First-principles data

Formula; Space group; Case; Functional; Result; observed
Ba2Pd6AlAs; R-3m, no. 166; Ga_Al, substitution level 1/4; DFT (r2SCAN); "a 6.680 Å; c lattice constant 17.05 Å; average distance from the impurity site to the 6 nearest atoms 2.506 Å; ΔV_atom/V_atom 0.004 %"; -
SrTaO3; I4/mcm, no. 140; -; DFT (r2SCAN); "a 5.698 Å; c lattice constant 8.090 Å; mass density 8.004 g cm⁻³; mean distance to the closest neighbouring atom 2.166 Å"; -
infinite-layer SrCuO2; -; As_Cu, substitution level 1/8; DFT (r2SCAN); "a 3.921 Å; c lattice constant 3.457 Å; average distance from the impurity site to the 4 nearest atoms 1.931 Å; ΔV_atom/V_atom 1.084 %"; -
ZrTeSe4; C2/m, no. 12; (100) in-plane biaxial strain of -3%; HSE06+D3; "a 14.30 Å; unit-cell parameter b 3.723 Å; c lattice constant 6.577 Å; mass density 5.704 g cm⁻³; mean distance to the closest neighbouring atom 2.684 Å; min. Te–1NN distance 2.728 Å"; -
bismuth oxytelluride; I4/mmm, no. 139; -; DFT (r2SCAN); "a 3.989 Å; c lattice constant 12.79 Å; mass density 9.425 g cm⁻³; mean distance to the closest neighbouring atom 2.561 Å; min. Bi–1NN distance 2.341 Å; maximum distance from Bi to its first-shell neighbors 2.341 Å"; a = 3.98, c = 12.7 Å (tetragonal layered)
RbK4CuSb2; R-3m, no. 166; -; hybrid DFT (HSE06); "a 5.988 Å; c lattice constant 28.51 Å; mass density 3.089 g cm⁻³; mean distance to the closest neighbouring atom 3.187 Å"; -
ordered ZrSnS3.5Se0.5; P3m1, no. 156; -; r2SCAN+D3(BJ); "a 3.686 Å; c lattice constant 23.73 Å"; -
Ga6N2PAs3; P3m1, no. 156; -; DFT (r2SCAN); "a 3.729 Å; c lattice constant 18.28 Å; mass density 5.295 g cm⁻³; mean distance to the closest neighbouring atom 2.196 Å"; -
Ba2SrMn2O8; R-3m; -; DFT (r2SCAN); "a 5.668 Å; c lattice constant 21.12 Å; mass density 5.088 g cm⁻³; mean distance to the closest neighbouring atom 1.886 Å; mean separation ⟨d⟩ between manganese and its 4 closest neighbors 1.686 Å"; -
Mn2RuC6As6; P-31m, no. 162; -; DFT (r2SCAN); "a 7.430 Å; c lattice constant 6.903 Å; mass density 3.685 g cm⁻³; mean distance to the closest neighbouring atom 1.869 Å"; -
Ta4Nb4Mo; I4/mmm, no. 139; -; DFT (r2SCAN); "a 9.875 Å; c lattice constant 3.271 Å; mass density 12.40 g cm⁻³; mean distance to the closest neighbouring atom 2.807 Å"; -
Pt3Ag2; P-3m1, no. 164; -; DFT (r2SCAN); "a 2.769 Å; c lattice constant 11.97 Å; mass density 16.73 g cm⁻³; mean distance to the closest neighbouring atom 2.769 Å"; -